Computed values

Compound & Symmetry & System & Functional & Remark & Result & observed \\
\hline
CaTiN2 & I-42d & - & MACE-MPA-0 (machine-learned potential) & - & mean atomic volume 14.8 A^3/atom & CaTiN2 (Pmmn): volume = 13.41 Å³/atom (293 K, diffraction) \\
Cu2 Hg1 O4 & #88 & - & r²SCAN & - & vibrational free energy F$_{vib}$ at T = 50 K 64 meV atom⁻¹; vibrational free energy F$_{vib}$ at T = 100 K 61 meV atom⁻¹; vibrational free energy F$_{vib}$ at T = 200 K 50 meV atom⁻¹; vibrational free energy F$_{vib}$ at T = 298 K 32 meV atom⁻¹; vibrational free energy F$_{vib}$ at T = 600 K -61 meV atom⁻¹; vibrational free energy F$_{vib}$ at T = 1000 K -240 meV atom⁻¹ & - \\
Ca1 Cd1 Se5 Zn3 & #44 & - & r2SCAN+rVV10 & - & harmonic mean of the directional hole effective masses 0.764 m0 & - \\
diiron silicide (Fe$_2$Si) & #189 & - & r²SCAN & - & CIELAB lightness L* 81; a* value 0.00; CIELAB b* 4; CIELAB chroma C* 4 & - \\
Al1 Si1 Y1 & #63 & - & r²SCAN & - & formation energy from the elements -0.67 eV per atom & - \\
ordered ZnTe$_{0.5}$Se$_{0.5}$ & #115 & - & HSE & - & calculated minimum direct band gap 1.99 eV; calculated E$_g$^SOC 1.73 eV; calculated direct band gap with SOC 1.73 eV & ZnTe0.5Se0.5 (alloy, F-43m): band gap = 2.12 eV \\
Pd11 Zr9 & #87 & - & r²SCAN & - & volume-specific absorption cross-section σ$_{abs}$/V of a small sphere in H₂O (400–700 nm) 17 μm²/μm³; volume-specific absorption cross-section σ$_{abs}$/V of a small sphere in H₂O (700–1350 nm) 6.0 μm²/μm³ & - \\
Nb2VC2 & C2/m & - & phonons alone in r2SCAN, at 300 K & - & 300 K mean free path of conduction electrons 6.0 nm & - \\
C$_{16}$H$_{10}$F$_2$O$_3$ & #2 & - & HSE & - & calculated energy gap 3.10 eV & - \\
Fm$\bar{3}$m MgSe (100) with a P$\bar{3}$m1 Sb$_2$Te (0001) overlayer & - & - & r2SCAN+rVV10 & this method failed a lab check: work of separation & work of separation (WoS) 0.379 J m-2 & - \\
2-manganese tetraphosphide & - & - & rev-vdW-DF2 & - & spin magnetic moment of Mn 0.00 Bohr magnetons & - \\
vanadium antimonate (VSbO$_4$) & #109 & at 600 K & r²SCAN & - & median mean free path (MFP) of heat-conducting phonons 39 nm; v$_{median}$ of heat-carrying phonons 4.1 km s⁻¹; median phonon scattering time for heat-carrying modes 8.4 ps & - \\